Calculated properties

Calculations on SrPdAuAg [No. 119] with r2SCAN+SOC yield a volume per atom of 20.5 Å3/atom.

Calculations on KPt5 [No. 191] with r²SCAN yield a volume per atom of 18.6 Å3/atom.

With r²SCAN, we obtain for VW [P4/nmm] a volume per atom of 14.5 Å3/atom.

With r2SCAN+rVV10, we obtain for LiBe2InTe4 [No. 82] a volume per atom of 26.8 Å3/atom.

With r²SCAN, we obtain for MgSO4 (magnesium sulphate) [No. 141] a volume per atom of 10.2 Å3/atom. In the lab, MgSO4 (Pnma) shows a volume of 11.30 Å³/atom (4 K, diffraction).

With GGA-PBEsol, we obtain for W2Ru3Ni [No. 8] (+2.4% biaxial strain in the (100) plane) a volume per atom of 14.2 Å3/atom.

Calculations on CaIrInSn [No. 36] (at 2 GPa) with r²SCAN yield a volume per atom of 21.8 Å3/atom.

With rev-vdW-DF2, we obtain for MoOBr2 (molybdenum(IV) oxybromide) [No. 12] a volume per atom of 21.5 Å3/atom.

Calculations on HgC3NH4Cl2 [No. 2] with r2SCAN+rVV10 yield a volume per atom of 13.5 Å3/atom. Experimentally, it has a volume of 13.95 Å³/atom (100 K, diffraction).

With GGA-PBEsol, we obtain for EuNi4Sb2 [No. 136] a volume per atom of 16.1 Å3/atom.

Calculations on GaVO4 [Pmn21] with r2SCAN+U yield a volume per atom of 10.1 Å3/atom.

With r²SCAN, we obtain for a substitutionally disordered alloy of CaZr0.25Rh0.75O3 [No. 62] a volume per atom of 11.7 Å3/atom.

With r2SCAN+rVV10, we obtain for C19H10AuClF4NPS [No. 2] a volume per atom of 12.0 Å3/atom.

With r2SCAN+rVV10, we obtain for Ca3PCl3 [No. 221] a volume per atom of 25.8 Å3/atom. Experimentally, Ca3PCl3 (Pm-3m) has a volume of 26.22 Å³/atom (diffraction).

With r²SCAN, we obtain for PtAlIn [No. 129] (+2.25% uniaxial strain along [100]) a volume per atom of 19.6 Å3/atom.

Calculations on AuZn5 [No. 189] (-1.5% biaxial strain in the (0001) plane) with MACE-MPA-0 (machine-learned potential) yield a volume per atom of 15.1 Å3/atom.